Calculated properties

Q: What does PBE+D3(BJ) give for a 2D form of BiSbSeTe2 (space group R3m) (1L)?
A: The cleaving energy is 0.44 J/m^2.

Task: estimate the DFT-r2SCAN result for PaNi2 (space group Fd-3m).
Answer: average volume per atom 14.7 A^3/atom

Task: estimate the DD-r²SCANH result for LiTiO(PO4) (lithium titanyl phosphate) (space group P21/c).
Answer: DD-r²SCANH direct–fundamental gap difference Eg,dir − Eg 0.03 eV

Q: What does r²SCAN+rVV10 give for MoHg2P2S2 (space group P3m1)?
A: The formation enthalpy is -0.39 eV per atom.

Task: estimate the PET-MAD-S 1.6 (machine-learned potential) result for tantalum niobium nitride (TaNb2N3) (space group P-6m2).
Answer: average volume per atom 10.9 A^3/atom

Task: estimate the DFT-r2SCAN result for Li3CoNi3Al7 (space group R3m).
Answer: formation enthalpy -0.48 eV per atom

Q: What does DFT-PBE give for HSi3O5F (space group Pm)?
A: The formation enthalpy is -2.47 eV per atom.

Q: What does PET-OMAD-S (machine-learned potential) give for tantalum titanium carbide (TaTiC) (space group P3m1)?
A: The frequency of the lowest Γ-point optical mode (negative values denote imaginary frequencies) is 203.0 1/cm.

Task: estimate the DFT-PBEsol result for Hf2GeSiTe2 (space group P-4m2) (remark: doubtful).
Answer: c 9.192 Å

Q: What does DFT-r2SCAN give for barium indium telluride (BaIn2Te4) (space group Cccm)?
A: The ρ is 5.33 g/cm3, the energy above the lowest-energy combination of other phases is -56 meV atom⁻¹ and the E_coh is 3.26 eV per atom.

Task: estimate the PBE0@PBE result for lead hafnium oxide (Pb4HfO6) (space group R-3c).
Answer: calculated smallest direct gap 3.269 eV

Q: What does r²SCAN+rVV10 give for CsPO3 (cesium metaphosphate) (space group Pnma)?
A: The ρ is 3.71 g/cm3, the energy above the lowest-energy combination of other phases is 19 meV atom⁻¹ and the E_coh is 5.05 eV per atom.

Task: estimate the DFT-PBEsol result for YCdGe (space group P63/mmc).
Answer: frequency of the lowest Γ-point optical mode (negative values denote imaginary frequencies) 33.49 1/cm

Task: estimate the PET-MAD-S 1.6 (machine-learned potential) result for wurtzite zinc telluride (space group P63mc) (biaxial ε∥ = -1.5%, (0001) plane).
Answer: strain energy per atom 4.205 meV atom⁻¹ and avg. in-plane stress (+ = tension) -1.612 GPa

Task: estimate the DFT-r2SCAN result for potassium mercury bromide (KHgBr3) (space group P213).
Answer: average volume per atom 41.4 A^3/atom

Q: What does r²SCAN, from the optical spectrum give for the Ca-Pd-In compound Ca2PdIn (space group Fm-3m)?
A: The plasma frequency ωp of the free electrons is 6.13 eV.

Q: What does DFT-r2SCAN give for lithium copper tantalum oxide (Li2CuTaO4) (space group C2/m) (element: O)?
A: The mean screening shift of the O 1s core level is 1.51 eV.

Task: estimate the r²SCAN+U result for K4V2O7 (space group C2/m).
Answer: ρ 2.72 g/cm3 and energy above the lowest-energy combination of other phases -14 meV atom⁻¹

Q: What does DFT-r2SCAN give for lanthanum palladium antimonide (LaPdSb) (space group P63/mmc)?
A: The net spin moment is 0.00 μB per atom.

Q: What does DFT-HSE06 give for cesium lithium indium sulfide (Cs2Li3InS4) (space group I-42d)?
A: The calculated band gap is 3.78 eV.

Task: estimate the PET-OMat-S (machine-learned potential) result for alpha-gallium nitride (biaxial ε∥ = -0.75%, (0001) plane).
Answer: frequency of the lowest Γ-point optical mode (negative values denote imaginary frequencies) 143.0 1/cm

Q: What does r²SCAN give for MoS2, doped with 10^20.5 cm⁻³ Nb, grown at 400 °C with anion share 0.3?
A: The log₁₀ of the free-hole density nh in cm⁻³ is 20.50 and the solute supersaturation Δμ is 0.333 eV.

Q: What does PBEsol+DMFT at 600 K, paramagnetic give for NaNiO2 (sodium nickel oxide) (space group P21/c) (double counting: following, kelvin: 600)?
A: The DMFT band gap in the paramagnetic phase is 0.0 eV, the max. long-lived local moment mz (DMFT, PM phase) is 1.0 μB and the maximum DMFT instantaneous local moment √⟨m_z²⟩ is 1.38 μB.

Task: estimate the DFT-PBE result for SnF3 (space group Imma).
Answer: net spin moment 0.00 μB per atom

Q: What does DFT-r2SCAN give for Mn3V3O8 (space group C2/m)?
A: The net spin moment is 0.29 μB per atom.

Task: estimate the DFT-HSE06 result for lithium radium tin sulfide (Li2RaSnS4) (space group I-42m).
Answer: calculated lowest direct bandgap 3.66 eV

When MgSe (zincblende, F-43m) is measured, the band gap is 4.0 eV.
Q: What does DFT-r2SCAN give for rock-salt MgSe (space group Fm-3m)?
A: The calculated band gap is 2.45 eV.

Experiment gives AuGa2 (Fm-3m) a resistivity of 13 μΩ cm (295 K, quoted from Jan et al.).
Q: What does DFT-r2SCAN give for the Au-Ga compound AuGa2 (space group Fm-3m)?
A: The ρ(300 K) is 10.2 μΩ cm.

Q: What does r²SCAN+rVV10 give for the Na-Ba-Pb-Bi compound Na5BaPbBi (space group R3m)?
A: The average volume per atom is 29.6 A^3/atom.

Task: estimate the r²SCAN+rVV10 result for ThRu2 (space group Fd-3m) (no spin).
Answer: shear modulus G 10.3 GPa and E-modulus 30.3 GPa

Task: estimate the DFT-PBEsol result for scandium indium nitride (ScInN2) (space group R-3m).
Answer: static dielectric constant ε0 42.6

Q: What does r²SCAN+rVV10 give for rubidium silver iridium bromide (Rb2AgIrBr6) (space group Fm-3m)?
A: The formation enthalpy is -1.02 eV per atom.